We ran HSEsol on tetragonal TaYAs (I4/mmm) (biaxial ε_∥ = +2.25%, (001) plane) and found that its atomic volume is 20.4 Å^3/atom.

When orthorhombic Au3NiLa2 (Pmm2) is calculated with r2SCAN meta-GGA, the atomic volume is 23.3 Å^3/atom.

We ran r2SCAN meta-GGA on rhombohedral OsNb3Zr (R3m) and found that its atomic volume is 17.6 Å^3/atom.

We ran r2SCAN meta-GGA on rhombohedral Ni15Co2La2 (R-3m) and found that its atomic volume is 12.8 Å^3/atom.

We ran r2SCAN meta-GGA on MgSbS2I (C2/m) and found that its atomic volume is 25.9 Å^3/atom.

We ran r2SCAN+rVV10 on C8H6BCl2N (P-1) and found that its atomic volume is 11.4 Å^3/atom.

When tetragonal HfSrO3 is calculated with r2SCAN meta-GGA, the atomic volume is 13.7 Å^3/atom.

We ran r2SCAN meta-GGA on monoclinic PdMn3Ag4O6 (C2/m) and found that its atomic volume is 12.7 Å^3/atom.

When monoclinic Mg2LiSbP (Cm) is calculated with rev-vdW-DF2, the atomic volume is 23.0 Å^3/atom.

We ran r2SCAN meta-GGA on SrMgAg5 (I-4m2) and found that its atomic volume is 20.7 Å^3/atom.

We ran revPBE+D3 on monoclinic LuCd4O10B3 (Cm) and found that its atomic volume is 12.0 Å^3/atom. As measured, LuCd4O10B3 (Cm) has a volume of 11.77 Å³/atom (293 K, diffraction).

When Zr3Ti3Zn2Si (P-62m) is calculated with WC, the atomic volume is 17.6 Å^3/atom.

We ran AM05 on orthorhombic Al2Ru (Cmcm) and found that its atomic volume is 13.7 Å^3/atom.

When ScNi2Si2 (I4/mmm) is calculated with r2SCAN meta-GGA, the atomic volume is 13.7 Å^3/atom.

We ran r2SCAN meta-GGA on orthorhombic WB6 (Pmm2) and found that its atomic volume is 8.4 Å^3/atom.

We ran r2SCAN meta-GGA on NaCl-type CeTe and found that its atomic volume is 33.5 Å^3/atom. Experiment gives it a volume of 31.95 Å³/atom (diffraction).